{"formula": "tetragonal Cs₃MnCl₅ (cesium manganese chloride)", "sg": "I4/mcm, no. 140", "xc": "PBEsol+SOC", "magnetic moment [μB per atom]": 0.6}
{"formula": "triclinic Bi₄O₇ (bismuth oxide)", "sg": "P1̄, no. 2", "xc": "SevenNet-l3i5 (machine-learned potential)", "volume [Å³ per atom]": 16, "measured": "volume 15.47 Å³/atom (diffraction)"}
{"formula": "orthorhombic GeSi₂N₂", "sg": "Cmc2₁, no. 36", "case": "(110) slab", "xc": "r2SCAN", "surface energy [J/m²]": 1.9}
{"formula": "Hf2Zn3", "sg": "Cmcm", "xc": "r2SCAN", "states at Fermi level with spin-orbit coupling [per eV per atom]": 0.63, "cohesive energy with spin-orbit coupling [eV/atom]": 3.54}
{"formula": "hafnon (hafnium(IV) silicate)", "case": "O vacancy next to an O vacancy", "xc": "HSE06", "net spin moment (charge +4) [μB]": 0, "net spin moment (charge +2) [μB]": 0, "net spin moment (charge +1) [μB]": 1, "net spin moment (charge 0) [μB]": 0, "net spin moment (charge -2) [μB]": 0, "net spin moment (charge -3) [μB]": 1}
{"formula": "cubic Ga₃AlP₄ (gallium aluminum phosphide)", "sg": "P4̄3m, no. 215", "case": "Ga vacancy", "xc": "r2SCAN with HSE06 band edges", "emission width at 300 K (electron capture at charge -1) [eV]": 0.27}
{"formula": "Dy2S3", "sg": "Pnma", "xc": "r2SCAN", "remark": "4f levels left out", "energy above hull [meV/atom]": 7, "density [g/cm³]": 6.52, "measured": "density 6.5 g/cm³ (type A)"}
{"formula": "CuAuSb", "sg": "F-43m", "xc": "r2SCAN", "volume [Å³ per atom]": 19}
{"formula": "monoclinic CrTiO₄ (chromium titanium oxide)", "sg": "C2/m, no. 12", "xc": "r2SCAN+U shifted to the HSE06 gap", "computed onset above band gap [eV]": 0.16, "onset of direct absorption at 10 per μm [eV]": 2.34, "direct absorption at 589 nm [per μm]": 0.00, "efficiency of an ideal solar cell 0.5 μm thick by direct absorption [%]": 16.0}
{"formula": "trigonal CuSb₂ (copper antimonide)", "sg": "P3̄m1, no. 164", "xc": "r2SCAN+rVV10", "states at the Fermi level per eV per atom of its element (Cu 3d)": 0.11, "states at the Fermi level per eV per atom of its element (Sb 5s)": 0.046, "states at the Fermi level per eV per atom of its element (Sb 5p)": 0.50}
{"formula": "ZnRhTe", "sg": "F-43m", "xc": "SevenNet-l3i5 (machine-learned potential)", "lowest optical phonon at the zone centre (negative if imaginary) [cm⁻¹]": 123.0}
{"formula": "rhombohedral Hg₄CdSe₂Te₃", "sg": "R3m, no. 160", "case": "(112̄0) slab, 6.8 Å slab", "xc": "TASK", "surface ionization energy [eV]": 5.3}
{"formula": "melt-quenched amorphous SrTiO₃", "case": "O interstitial, arithmetic mean over sites", "xc": "HSE06", "remark": "this method missed its lab check; a learned potential made the glass; only 1 of 6 sites gave a value", "vertical level above valence band (charge 0 to -1) [eV]": 5.13, "vertical level below conduction band (charge 0 to -1) [eV]": -0.17}
{"formula": "tetragonal intermetallic Mg₅Pt₄Ag", "sg": "P4/mmm, no. 123", "xc": "r2SCAN", "colour CIELAB (L*)": 86, "colour CIELAB (a*)": 1, "colour CIELAB (b*)": 4, "colour CIELAB (C*)": 4}
{"formula": "monoclinic SrIrO₃ (strontium iridium oxide)", "sg": "C2/c, no. 15", "xc": "r2SCAN", "remark": "elastically unstable", "density [g/cm³]": 8.07}
{"formula": "tetragonal intermetallic BaAg₄Zn₄", "sg": "I4/m, no. 87", "xc": "r2SCAN", "permittivity at 633 nm (ε1)": -15, "permittivity at 633 nm (ε2)": 13}
{"formula": "monoclinic Cd₂Si₂PSb₂As", "sg": "C2, no. 5", "xc": "r2SCAN", "formation energy [eV per atom]": -0.1}
{"formula": "orthorhombic intermetallic Y₂FeIrAl₄", "sg": "Amm2, no. 38", "case": "193Ir nuclear gamma resonance (NGR) spectrum", "xc": "r2SCAN", "isomer shift against Ir metal (Ir) [mm/s]": 1.13}
{"formula": "Ca2Cu4Ga3Ge", "sg": "P-4m2", "xc": "r2SCAN", "resistivity times mean free path along worst axis [×10⁻¹⁶ Ω m²]": 46.7}
{"formula": "VPd5Au2", "sg": "Pbam", "xc": "r2SCAN", "site moments (V) [μB]": 1.89}
{"formula": "Ag3PtRh3O8", "sg": "C2/m", "xc": "r2SCAN", "volume [Å³ per atom]": 14}
{"formula": "monoclinic copper divanadate", "sg": "C2/c, no. 15", "xc": "r2SCAN", "elastic constant (C44) [GPa]": 51.4, "elastic constant (C55) [GPa]": 32.4, "elastic constant (C66) [GPa]": 13.7, "elastic constant (C15) [GPa]": -29.9, "elastic constant (C25) [GPa]": -31.8, "elastic constant (C35) [GPa]": -68.4}
{"formula": "trigonal Al₄C₂SeS", "sg": "P3m1, no. 156", "xc": "r2SCAN", "density [g/cm³]": 3.06, "energy above competing phases [meV/atom]": -11, "cohesive energy [eV/atom]": 5.04}
{"formula": "trigonal AlIn₂NSb₂", "sg": "P3m1, no. 156", "xc": "PET-OMat-S (machine-learned potential)", "lowest optical phonon at the zone centre (negative if imaginary) [cm⁻¹]": 26.30}